Simulation summary

Ag6Al (C2/m), (001) surface, 18.8 Å film by MACE-MPA-0 (machine-learned potential) → surface formation energy 0.88 J m-2
full-Heusler Co₂TiSn by DFT-PBE → heat of formation -0.37 eV per atom [lab value: formation enthalpy -154 kJ/mol (powder, 298 K, high-temperature direct synthesis calorimetry)]